{"formula": "NbSCl", "sg": "F-43m", "xc": "vdW-DF-cx", "E_form [eV per atom]": -1.32}
{"formula": "NaPd2AlO6", "sg": "Cm", "xc": "r2SCAN+rVV10", "crystallographic density Dx [g/cm3]": 4.70, "energy relative to competing phases [meV atom⁻¹]": 12, "cohesive energy of the solid [eV per atom]": 4.54}
{"formula": "HfS2", "sg": "R-3m", "xc": "r2SCAN+D4", "crystallographic density Dx [g/cm3]": 5.76, "energy relative to competing phases [meV atom⁻¹]": 5, "experiment": "HfS2 (P-3m1): density = 6.03 g/cm³"}
{"formula": "RuOsGe3", "sg": "Pbcn", "case": "gap: HSE06, wavelength: 589, thickness: 500", "xc": "r2SCAN+rVV10 with independent particles and HSE06's gap", "variation of the optical absorption onset with polarisation [eV]": 0.13, "abs. coeff. (589 nm) [per μm]": 42.38, "maximum theoretical power conversion efficiency (PCE) of a solar absorber layer 500 nm thick [%]": 20.8, "high-frequency dielectric constant ε∞ in the independent-particle approximation": 19.58}
{"formula": "Rb2NaGaP2", "sg": "Ibam", "xc": "r2SCAN+rVV10", "bulk modulus [GPa]": 27}
{"formula": "NiCu2Al3", "sg": "P4/mmm", "xc": "PET-OMAD-S (machine-learned potential)", "G_VRH [GPa]": 34.51, "polycrystalline Young's modulus (Hill) [GPa]": 95.20, "second-order elastic constant C11 [GPa]": 140.2, "second-order elastic constant C12 [GPa]": 128.4, "second-order elastic constant C13 [GPa]": 125.5, "second-order elastic constant C33 [GPa]": 142.2}
{"formula": "Ti3N2", "sg": "R-3c", "case": "C substitutional on N (CN), 25% C", "xc": "DFT (LDA)", "near-Fermi-level density of states (DOS, window half-width ≈ 0.4 eV) [states/eV per atom]": 0.602}
{"formula": "BaPtGe", "sg": "P2_13", "xc": "DFT (r2SCAN)", "net magnetization [μB/atom]": 0.00}
{"formula": "MgInAlTe4", "sg": "I-4", "xc": "HSEsol", "E_form [eV per atom]": -0.65}
{"formula": "alpha-AlH3", "xc": "DFT (r2SCAN)", "crystallographic density Dx [g/cm3]": 1.49, "energy relative to competing phases [meV atom⁻¹]": -69, "cohesive energy of the solid [eV per atom]": 2.72, "experiment": "density = 1.477 g/cm³ (α), cohesive energy = 2.67 eV per atom"}
{"formula": "CsTl4F5", "sg": "I-4", "xc": "DFT (r2SCAN)", "crystallographic density Dx [g/cm3]": 7.48, "cohesive energy of the solid [eV per atom]": 3.39}
{"formula": "Hf2AlNbN4", "sg": "I-4m2", "xc": "DFT-PBEsol", "lowest zone-centre optic mode frequency (negative when imaginary) [cm⁻¹]": 139.5, "basal-plane ρe-ph at 300 K [μΩ cm]": 19.26, "c-axis ρe-ph at 300 K [μΩ cm]": 79.40, "electron-phonon interaction constant lambda": 0.691, "electron mean free path at 300 K [nm]": 4.769}
{"formula": "LiGaSb", "sg": "P6_3mc", "case": "on the lattice of LiGaGe", "xc": "DFT-PBEsol", "average distance from the Sb site to its 7 nearest neighbors [angstrom]": 2.674}
{"formula": "TmScTeS2", "sg": "C2/m", "xc": "DFT (r2SCAN)", "crystallographic density Dx [g/cm3]": 5.00, "energy relative to competing phases [meV atom⁻¹]": 14}
{"formula": "3R-MoS2", "case": "2D sheet, 2 layers", "xc": "PBE+D3(BJ)", "cleaving energy [J/m^2]": 0.55}
{"formula": "L12 YPt3", "sg": "Pm-3m", "xc": "DFT (r2SCAN)", "bulk modulus [GPa]": 186}
{"formula": "antifluorite Rb2Se", "sg": "Fm-3m", "case": "-1.2% biaxial strain in the (001) plane", "xc": "DFT-PBEsol", "V/N [Å³/atom]": 41.2, "experiment": "unstrained Rb2Se (Fm-3m): volume = 42.97 Å³/atom (diffraction)"}
{"formula": "Tl4BaV2O8", "sg": "R-3m", "xc": "r2SCAN+rVV10", "crystallographic density Dx [g/cm3]": 7.26, "energy relative to competing phases [meV atom⁻¹]": -4, "cohesive energy of the solid [eV per atom]": 5.09}
{"formula": "ZnCdSeTe", "sg": "Pmm2", "xc": "DFT-PBEsol", "bulk modulus [GPa]": 51}
{"formula": "NaFe2As2", "sg": "I4/mmm", "xc": "DFT-PBEsol", "crystallographic density Dx [g/cm3]": 5.97, "density of states at the Fermi level [per eV per atom]": 0.55}
{"formula": "PbCO3", "sg": "R3m", "case": "gap: HSE06, wavelength: 589, thickness: 500", "xc": "r2SCAN+rVV10 with independent particles and HSE06's gap, at long wavelengths", "index of refraction n(λ → ∞) at the independent-particle level": 2.01, "IPA birefringence Δn(0) in the static limit": 0.240, "experiment": "PbCO3 (cerussite, Pnma): refractive index = 2.08 (at 589 nm), size of the birefringence = 0.275 (at 589 nm)"}
{"formula": "KF3", "sg": "I4/mcm", "xc": "r2SCAN+rVV10", "pressure coefficient of the mean refractive index [10⁻³ per GPa]": 20.44, "maximum acousto-optic figure of merit M2 for longitudinal waves [10⁻¹⁵ s³/kg]": 39.64, "highest value of the Brillouin figure n⁷p²/(ρv) [10⁻⁹ m² s/kg]": 1221.4}
{"formula": "TlCrS2", "sg": "R3m", "xc": "DFT (r2SCAN)", "net magnetization [μB/atom]": 0.00, "experiment": "TlCrS2 (phase not stated): saturation moment per atom = 0.497 μB (powder, 3 K)"}
{"formula": "Cs2LiScF6", "sg": "Fm-3m", "xc": "DFT (r2SCAN)", "optical permittivity ε_opt": 2.37, "lowest optical phonon frequency at Γ [cm⁻¹]": -18, "maximum zone-center phonon frequency with LO-TO splitting [cm⁻¹]": 497}
{"formula": "K2CoPdF6", "sg": "I4/m", "xc": "hybrid DFT (HSE06)", "maximum atomic magnetic moment μ_max [μB]": 2.63, "net magnetization [T]": 0.00}
{"formula": "Rb3W", "sg": "Fm-3m", "xc": "DFT-PBE", "remark": "doubtful", "near-Fermi-level density of states (DOS, window half-width ≈ 0.4 eV) [states/eV per atom]": 3.141}
{"formula": "AlSi38BC38N2", "sg": "Pm", "case": "Sc substitutional on Si (ScSi)", "xc": "r2SCAN, against HSE06's band edges", "deepest defect transition level, from the nearer of the VBM and CBM [eV]": 0.66, "acceptor ionization energy [eV]": 0.66}
{"formula": "BaAl2", "sg": "Fd-3m", "xc": "BEEF-vdW", "E_form [eV per atom]": -0.22}
{"formula": "(SBrF2)(AsF6)", "sg": "P21", "xc": "r2SCAN+D4", "V/N [Å³/atom]": 15.6}
{"formula": "MoO2F2", "sg": "Cc", "xc": "DFT (r2SCAN)", "ion-clamped dielectric constant (r²SCAN)": 3.02}
{"formula": "NaFe(SO4)F", "sg": "C2/c", "xc": "r2SCAN+U", "maximum atomic magnetic moment μ_max [μB]": 3.40, "net magnetization [T]": 0.00, "energy of the lowest non-ferromagnetic order relative to the ferromagnetic state [meV per magnetic atom]": -18}
{"formula": "half-Heusler ScPdSb", "xc": "DFT-PBEsol", "lowest zone-centre optic mode frequency (negative when imaginary) [cm⁻¹]": 173.1, "average lattice thermal conductivity at 300 K [W/(m·K)]": 14.00, "average lattice thermal conductivity of the isotopically pure crystal at 300 K [W/(m·K)]": 14.39}